stannite Ag2CdGeSe4 [I-42m], Ag vacancy
functional: HSE06
acceptor ionization energy (0/-): 0.05 eV
trap depth Ec − Et (0/-): 0.82 eV

CoSc2O4 [Fd-3m, No. 227]
functional: r2SCAN+U+rVV10
net magnetic moment μ: 0.0 μ_B/atom

zinc-blende GaAs [F-43m], Cr on Ga's site, in the growth that favours it most
functional: r2SCAN with HSE06 band edges
defect formation enthalpy with the Fermi energy at midgap: 1.31 eV

GaRhF6 [C2/m, No. 12]
functional: r2SCAN+rVV10
zz component of the Ga electric-field-gradient tensor in its principal axis system: -3.39 ×10²¹ V/m²
gallium electric field gradient (EFG) asymmetry parameter: 0.47
modulus of the gallium nuclear quadrupole coupling e²Qq/h: 14.0 MHz
highest Ga NQR frequency: 7.26 MHz
zz component of the Rh electric-field-gradient tensor in its principal axis system: 5.02 ×10²¹ V/m²
rhodium electric field gradient (EFG) asymmetry parameter: 0.38

C6H12CuN4OS2 [Cc, No. 9]
functional: HSE06
computed direct band gap: 3.64 eV

Ta2N(11-2-1) [P-31m]/MnO2(100) [P4_2/mnm]
functional: r2SCAN+rVV10
d_min (film–substrate): 2.01 Å
interface dipole: -2.70 eV

CdZn5SSe5 [Cm, No. 8]
functional: r2SCAN
lowest zone-center optical phonon frequency (negative if imaginary): 39.48 cm⁻¹
mean clamped-ion dielectric constant: 6.184
n∞ (orientational average): 2.487

2H-SnS2 [P-3m1]
functional: RPBE
remark: it relaxed far from the starting structure; from a calculation that gave no moduli
single-crystal elastic constant C11: 84.0 GPa
single-crystal elastic constant C12: 20.6 GPa
single-crystal elastic constant C13: 0.3 GPa
single-crystal elastic constant C33: 1.4 GPa
single-crystal elastic constant C44: 0.2 GPa
single-crystal elastic constant C66: 31.7 GPa
observed: C33 39 GPa (2H (also labelled 1T), trigonal berndtite, single crystal, 295 K, rho*v_L^2 from time-domain Brillouin scattering velocity)

MgGa2SnN4 [Fmm2]
functional: PBEsol
volume per atom: 13 Å³ per atom

HfZr5C4 [C2/m]
functional: r2SCAN
elastic constant C46: -1.2 GPa

CaIrSb2 [P4/nmm]
functional: r2SCAN
interband ε2 at 0.5 eV: 61
interband ε2 at 0.75 eV: 37
interband ε2 at 1 eV: 31
interband ε2 at 1.25 eV: 22
interband ε2 at 1.5 eV: 17
interband ε2 at 2 eV: 13

Sc5Fe2Au [I4/mcm, No. 140]
functional: r2SCAN
scandium 3d occupation number per atom: 1.9
mean energy of the filled scandium 3d states measured from the Fermi level: -1.54 eV
iron 3d occupation number per atom: 6.9
mean energy of the filled iron 3d states measured from the Fermi level: -2.35 eV
gold 5d occupation number per atom: 9.5
mean energy of the filled gold 5d states measured from the Fermi level: -5.26 eV

NbBO4 [I41/amd], electrons
functional: r2SCAN + spin-orbit coupling
maximum power factor per unit relaxation time (PF/τ) at 300 K: 17 ×10¹⁰ W/(m K² s)
maximum power factor per unit relaxation time (PF/τ) at 600 K: 32 ×10¹⁰ W/(m K² s)
maximum power factor per unit relaxation time (PF/τ) at 900 K: 37 ×10¹⁰ W/(m K² s)

MoTeO6 [R-3, No. 148], O-site vacancy (V_O), assuming phase equilibrium with the bulk decomposition products
functional: r2SCAN with HSE06 band edges
remark: further charges may be stable
formation energy E_f of the defect with charge +2 for a Fermi level at the top of the valence band: -2.62 eV
formation energy E_f of the defect with charge +1 for a Fermi level at the top of the valence band: -0.44 eV
formation energy E_f of the defect with charge 0 for a Fermi level at the top of the valence band: 1.00 eV

CsMn3O6 [C2/m, No. 12]
functional: r2SCAN+U
volume per atom: 16 Å³ per atom

CuMg14CoO16 [Pmmm, No. 47]
functional: r2SCAN+U
modulus of the cobalt nuclear quadrupole coupling e²Qq/h: 105 MHz
highest Co NQR frequency: 22.0 MHz